Computed values

1. monoclinic NiAgCl$_{4}$ in P2/m: r2SCAN+U+rVV10 conduction-band effective mass along b 1.1 m_e, electron mass parallel to the c-axis 1.8 m_e, electron effective mass m* parallel to the reciprocal axis a* 22 m_e
2. tetragonal PdIr$_{3}$Ca$_{2}$Ge$_{4}$ in P-4m2: r2SCAN number of electrons in occupied 5d states per Ir atom 8.2, normalized first moment of the occupied Ir 5d projected density of states about E$_{F}$ -3.07 eV, number of electrons in occupied 4d states per Pd atom 9.3, normalized first moment of the occupied Pd 4d projected density of states about E$_{F}$ -3.93 eV, number of electrons in occupied 4s states per Ge atom 1.5, normalized first moment of the occupied Ge 4s projected density of states about E$_{F}$ -9.43 eV
3. monoclinic PdMnSeS$_{3}$ in Cm: rSCAN magnetic moment per atom 0.49 μ_B/atom
4. BaMn3Se4 in Cmc21: r2SCAN D$_{calc}$ 4.60 g/cc, decomposition energy (negative if stable) 41 meV per atom, cohesive energy 4.00 eV atom⁻¹
5. orthorhombic FeTl$_{2}$Se$_{2}$ in Ibam, with the lattice vectors of K$_{2}$FeSe$_{2}$: PBEsol+DMFT largest paramagnetic-state d-shell local moment at long times 3.726 Bohr magnetons, maximum instantaneous local moment of a d shell 3.776 Bohr magnetons
6. hexagonal NiZr$_{2}$As$_{2}$ in P6$_{3}$/mmc, (10-10) facet, terminated by As (out of Zr$_{2}$As), with 2 Zr (out of Zr$_{2}$As) and Ni$_{2}$As$_{2}$ beneath: r2SCAN WF 4.21 eV
7. BeIn2Se4 in I-4: r2SCAN+rVV10 number of electrons in occupied 5s states per In atom 1.0, occupied In 5s band centre relative to the VBM -5.70 eV, number of electrons in occupied 5p states per In atom 1.6, number of electrons in occupied 4p states per Se atom 4.5, occupied Se 4p band centre relative to the VBM -2.28 eV
8. A-type La$_{2}$O$_{3}$, $\mathrm{V_{La}}$-$\mathrm{V_{O}}$: HSE06 (remark: the host may rearrange around v_La–v_O(+1)) (+/-) defect level above the top of the valence band 1.35 eV, (+/-) defect level below the bottom of the conduction band 3.96 eV
9. rhombohedral URbSeS in R3m: r2SCAN+rVV10 reflectance dip wavelength 620 nm, R$_{min}$ at the reflectivity dip 10 %
10. tetragonal Zn$_{2}$CuPt$_{2}$Ti$_{2}$Mg in P-4m2: r2SCAN Im ε$_{inter}$ at ħω = 0.5 eV 17, Im ε$_{inter}$ at ħω = 0.75 eV 5.9, Im ε$_{inter}$ at ħω = 1 eV 16, Im ε$_{inter}$ at ħω = 1.25 eV 19, Im ε$_{inter}$ at ħω = 1.5 eV 31, Im ε$_{inter}$ at ħω = 2 eV 28
11. rock-salt YbTe: HSEsol calculated band gap 1.11 eV; vs experiment: band gap = 1.7 eV (lower end of a quoted experimental range)
12. orthorhombic ordered Hg$_{0.75}$Cd$_{0.25}$Te in Pmn2$_{1}$, (010) facet, HgCdTe$_{2}$-terminated, with Hg$_{2}$Te$_{2}$ beneath: r2SCAN+rVV10 perpendicular relaxation of the outermost tellurium atoms away from the slab's central plane 0.26 angstrom, perpendicular relaxation of the outermost cadmium atoms away from the slab's central plane -0.72 angstrom, perpendicular relaxation of the outermost mercury atoms away from the slab's central plane -0.70 angstrom
13. trigonal PdNa$_{2}$C$_{2}$ in P-3m1: r2SCAN + SOC SOC-induced valence-band spin splitting 0.00 meV, linear spin-splitting coefficient for holes 0.00 eV Å, spin-splitting energy ΔE (CB) 0.00 meV, k-linear conduction-band spin-splitting coefficient 0.00 eV Å
14. monoclinic Ir$_{2}$Mg$_{3}$La$_{4}$ in P2/m: r2SCAN elastic modulus c$_{11}$ 57.3 GPa, elastic modulus c$_{12}$ 33.8 GPa, elastic modulus c$_{13}$ 28.8 GPa, elastic modulus c$_{22}$ 79.6 GPa, elastic modulus c$_{23}$ 34.5 GPa, elastic modulus c$_{33}$ 57.6 GPa
15. rhombohedral Gd$_{6}$SeO$_{12}$ in R-3: r2SCAN Neel temperature 4.3 K, mean-field estimate of the ordering temperature 11 K, Weiss temperature -29 K, magnon bandwidth W 1.0 meV, largest spin-wave velocity 0.36 km s⁻¹, lowest magnon propagation speed 0.13 km s⁻¹
16. rhombohedral InSiAsS in R3m, carriers: electrons: HSE06 smallest direct gap between the first and second conduction bands near the band edge (HSE06, no spin-orbit coupling, up to 5 eV) 0.46 eV